Calculated properties

RbSrCl3 [Pnma] was studied in r²SCAN+rVV10, where its heat capacity Cv at 50 K equals 62.0 J/(mol K), its heat capacity Cv at 100 K equals 97.0 J/(mol K), its heat capacity Cv at 200 K equals 116.0 J/(mol K), its heat capacity Cv at 298 K equals 120.5 J/(mol K), its heat capacity Cv at 600 K equals 123.5 J/(mol K) and its heat capacity Cv at 1000 K equals 124.5 J/(mol K).
Tm2Ni3B6 [Cmmm] was studied in r2SCAN, where its E_above_hull equals 0.0 meV/atom, its DOS at the Fermi level equals 0.33 per eV per atom, its Sommerfeld parameter γ from the bare DOS at EF equals 8.6 mJ/(mol K²), its calculated density equals 8.59 g cm⁻³ and its μ_net without 4f moments equals 0.50 μB per formula unit.
Within r2SCAN, Cu2InAlSe2S2 [P1] is found to have a heat capacity Cv at 50 K of 60.8 J/(mol K), a heat capacity Cv at 100 K of 116.8 J/(mol K), a heat capacity Cv at 200 K of 166.4 J/(mol K), a heat capacity Cv at 298 K of 182.4 J/(mol K), a heat capacity Cv at 600 K of 195.2 J/(mol K) and a heat capacity Cv at 1000 K of 197.6 J/(mol K).
hexagonal Li3P was studied in PBEsol, where its standard entropy at 298.15 K equals 80.28 J/(mol K).
Ca2Ni3CuSi2 [P3m1] was studied in r2SCAN, where its E_above_hull equals 6 meV/atom, its E_coh equals 4.42 eV atom⁻¹, its DOS at the Fermi level equals 0.45 per eV per atom, its Sommerfeld parameter γ from the bare DOS at EF equals 8.40 mJ/(mol K²) and its calculated density equals 4.60 g cm⁻³.
LaHICl [P63mc] was studied in r²SCAN+rVV10, where its heat capacity Cv at 50 K equals 32.0 J/(mol K), its heat capacity Cv at 100 K equals 56.8 J/(mol K), its heat capacity Cv at 200 K equals 71.2 J/(mol K), its heat capacity Cv at 298 K equals 78.4 J/(mol K), its heat capacity Cv at 600 K equals 91.2 J/(mol K) and its heat capacity Cv at 1000 K equals 96.0 J/(mol K).
Within r²SCAN+rVV10, non-crystalline HfOxNy (O:N = 57:43) (remark: a learned potential made the glass) is found to have a vibrational contribution to the entropy at 300 K of 2.51 k_B per atom and a zero-point energy per atom of 67.5 meV/atom.
CaSm2Ni2 [R-3m] (element: Ca) was studied in PBEsol, harmonic, where its ratio of upper to lower edge frequency of the lowest phonon band gap (PBEsol, 1 if no gap) equals 1, its ZPE (PBEsol) equals 23.8 meV/atom, its phonon entropy at 298 K calculated with the PBEsol functional equals 204.5 J/(mol K), its normalized first moment of the Ca partial phonon DOS (PBEsol) equals 112 1/cm, its average force constant of the Ca atoms from DFT-PBEsol equals 31 N/m and its PBEsol rms displacement of Ca along one axis at 0 K equals 0.0638 angstrom.
antiperovskite Ce3AlN [Pm-3m] was studied in r²SCAN, quasi-harmonic to first order, at constant pressure, with the electrons' part, if any, where its constant-pressure heat capacity Cp at 300 K computed with the r2SCAN functional equals 121.5 J/(mol K).
CaLaNi2Ge4 [Amm2] was studied in r2SCAN, where its E_above_hull equals 5 meV/atom, its E_coh equals 4.54 eV atom⁻¹, its DOS at the Fermi level equals 0.40 per eV per atom, its Sommerfeld parameter γ from the bare DOS at EF equals 7.60 mJ/(mol K²) and its calculated density equals 6.48 g cm⁻³.
CuNi2TeO6 [P1] was studied in r²SCAN+U, where its heat capacity Cv at 50 K equals 21 J/(mol K), its heat capacity Cv at 100 K equals 70 J/(mol K), its heat capacity Cv at 200 K equals 148 J/(mol K), its heat capacity Cv at 298 K equals 190 J/(mol K), its heat capacity Cv at 600 K equals 231 J/(mol K) and its heat capacity Cv at 1000 K equals 243 J/(mol K).
Within r2SCAN, Cu3GeBr2F6 [C2/m] is found to have an E_above_hull of 62 meV/atom, an E_coh of 3.58 eV atom⁻¹, a DOS at the Fermi level of 0.40 per eV per atom, a Sommerfeld parameter γ from the bare DOS at EF of 11.2 mJ/(mol K²) and a calculated density of 4.91 g cm⁻³.
Within r2SCAN, NiPt5 [Cmmm] is found to have a heat capacity Cv at 50 K of 60.0 J/(mol K), a heat capacity Cv at 100 K of 112.2 J/(mol K), a heat capacity Cv at 200 K of 138.6 J/(mol K), a heat capacity Cv at 298 K of 144.6 J/(mol K), a heat capacity Cv at 600 K of 148.2 J/(mol K) and a heat capacity Cv at 1000 K of 149.4 J/(mol K).
Within r2SCAN, Ti6VRu5 [Immm] is found to have an E_above_hull of 0.0 meV/atom, an E_coh of 6.07 eV atom⁻¹, a DOS at the Fermi level of 0.40 per eV per atom, a Sommerfeld parameter γ from the bare DOS at EF of 11.3 mJ/(mol K²) and a calculated density of 7.99 g cm⁻³.
Within r²SCAN+rVV10, Na2Cu2Te3 [C2/m] is found to have an E_above_hull of 30 meV/atom, an E_coh of 3.08 eV atom⁻¹, a DOS at the Fermi level of 0.36 per eV per atom, a Sommerfeld parameter γ from the bare DOS at EF of 6.02 mJ/(mol K²), a calculated density of 5.30 g cm⁻³ and a formation energy per atom including spin-orbit coupling of -0.499 eV atom⁻¹.
Y2Ag3Cd3 [R3m] was studied in r2SCAN, where its E_above_hull equals 2 meV/atom, its E_coh equals 2.81 eV atom⁻¹, its DOS at the Fermi level equals 0.51 per eV per atom, its Sommerfeld parameter γ from the bare DOS at EF equals 9.52 mJ/(mol K²) and its calculated density equals 8.18 g cm⁻³.
Within r2SCAN, TaPtB [Cmcm] is found to have an E_above_hull of 2 meV/atom, an E_coh of 7.39 eV atom⁻¹, a DOS at the Fermi level of 0.29 per eV per atom, a Sommerfeld parameter γ from the bare DOS at EF of 2.04 mJ/(mol K²), a calculated density of 17.02 g cm⁻³ and a formation energy per atom including spin-orbit coupling of -0.774 eV atom⁻¹.
PtAu6Zn10 [P-31m] was studied in r2SCAN, where its E_above_hull equals 39 meV/atom, its E_coh equals 2.64 eV atom⁻¹, its DOS at the Fermi level equals 0.24 per eV per atom, its Sommerfeld parameter γ from the bare DOS at EF equals 9.5 mJ/(mol K²), its calculated density equals 12.59 g cm⁻³ and its formation energy per atom including spin-orbit coupling equals -0.240 eV atom⁻¹.
C6H2NF5 [Cc] was studied in r²SCAN+rVV10, where its heat capacity Cv at 50 K equals 41 J/(mol K), its heat capacity Cv at 100 K equals 80 J/(mol K), its heat capacity Cv at 200 K equals 141 J/(mol K), its heat capacity Cv at 298 K equals 182 J/(mol K), its heat capacity Cv at 600 K equals 258 J/(mol K) and its heat capacity Cv at 1000 K equals 300 J/(mol K).
Within r2SCAN, Ca2LaPd9 [R-3m] is found to have an E_above_hull of 0.0 meV/atom, an E_coh of 4.42 eV atom⁻¹, a DOS at the Fermi level of 0.59 per eV per atom, a Sommerfeld parameter γ from the bare DOS at EF of 16.6 mJ/(mol K²) and a calculated density of 8.78 g cm⁻³.
In experiments on La2Hf2O7 (Fd-3m), the standard entropy is 246.9 J/(mol K) (298.15 K, adiabatic calorimetry). Within r2SCAN, La2Hf2O7 pyrochlore is found to have a phonon entropy at 50 K of 22 J/(mol K), a phonon entropy at 100 K of 73 J/(mol K), a phonon entropy at 200 K of 174 J/(mol K), a phonon entropy at 298 K of 255 J/(mol K), a phonon entropy at 600 K of 425 J/(mol K) and a phonon entropy at 1000 K of 560 J/(mol K).
Mn2FeGaO6 [P1] was studied in r²SCAN+U, where its heat capacity Cv at 50 K equals 17 J/(mol K), its heat capacity Cv at 100 K equals 65 J/(mol K), its heat capacity Cv at 200 K equals 148 J/(mol K), its heat capacity Cv at 298 K equals 191 J/(mol K), its heat capacity Cv at 600 K equals 232 J/(mol K) and its heat capacity Cv at 1000 K equals 243 J/(mol K).
Within PBEsol+DMFT, RuNiCu5Al [Pmm2] is found to have a γ of 20.880 mJ/(mol K²).
Li3Mn3VS8 [R-3m] was studied in r2SCAN, where its E_above_hull equals 33 meV/atom, its E_coh equals 3.96 eV atom⁻¹, its DOS at the Fermi level equals 0.45 per eV per atom, its Sommerfeld parameter γ from the bare DOS at EF equals 15.8 mJ/(mol K²) and its calculated density equals 3.20 g cm⁻³.